{"formula": "LaAgCuGa₃", "sg": "P-6m2", "xc": "DFT-r2SCAN", "average volume per atom [Å^3/atom]": 18.6}
{"formula": "ThHg₃", "sg": "P6₃/mmc", "xc": "DFT-r2SCAN", "average volume per atom [Å^3/atom]": 24.9, "lab value": "volume = 23.94 Å³/atom (diffraction)"}
{"formula": "FeW₃(PO₄)₆", "sg": "P1", "xc": "r2SCAN+U", "average volume per atom [Å^3/atom]": 13.7}
{"formula": "rock-salt CdS", "sg": "Fm-3m", "case": "+1.2% biaxial strain in the (111) plane", "xc": "DFT-HSE06", "average volume per atom [Å^3/atom]": 20.6, "lab value": "unstrained CdS (F-43m): volume = 24.81 Å³/atom (diffraction)"}
{"formula": "Ge6Si5C3", "sg": "Cm", "xc": "SevenNet-0 (machine-learned potential)", "remark": "doubtful: it relaxed to a cell whose proportions differ from the given one's by over 8%", "average volume per atom [Å^3/atom]": 16.6}
{"formula": "Mg₂Se₃O₈", "sg": "C2/c", "xc": "DFT-r2SCAN", "average volume per atom [Å^3/atom]": 14.4}
{"formula": "KLiCdSe₂", "sg": "I-4m2", "xc": "DFT-PBEsol", "average volume per atom [Å^3/atom]": 25.1}
{"formula": "VTcO₃", "sg": "R3c", "xc": "DFT-r2SCAN", "average volume per atom [Å^3/atom]": 10.2}
{"formula": "Y₂TaNi₉", "sg": "P4/mmm", "xc": "DFT-r2SCAN", "average volume per atom [Å^3/atom]": 13.3}
{"formula": "AlBiO₃", "sg": "C2/m", "xc": "SevenNet-0 (machine-learned potential)", "average volume per atom [Å^3/atom]": 12.5}
{"formula": "B20 MnSi", "sg": "P213", "xc": "r2SCAN0", "average volume per atom [Å^3/atom]": 13.9, "lab value": "volume = 11.84 Å³/atom (diffraction)"}
{"formula": "HfZr₂N₄", "sg": "Pnma", "xc": "DFT-r2SCAN", "average volume per atom [Å^3/atom]": 11.7}
{"formula": "β-BaZn₂P₂", "xc": "DFT-r2SCAN", "average volume per atom [Å^3/atom]": 21.3, "lab value": "volume = 21.37 Å³/atom (diffraction)"}
{"formula": "MnPd₂PtO₆", "sg": "Cmmm", "xc": "HISS", "average volume per atom [Å^3/atom]": 10.9}
{"formula": "CsHf₃Bi₅", "sg": "P6/mmm", "xc": "DFT-r2SCAN", "average volume per atom [Å^3/atom]": 34.2}
{"formula": "In₃UBr₇", "sg": "P1", "xc": "r2SCAN+U", "average volume per atom [Å^3/atom]": 35.8}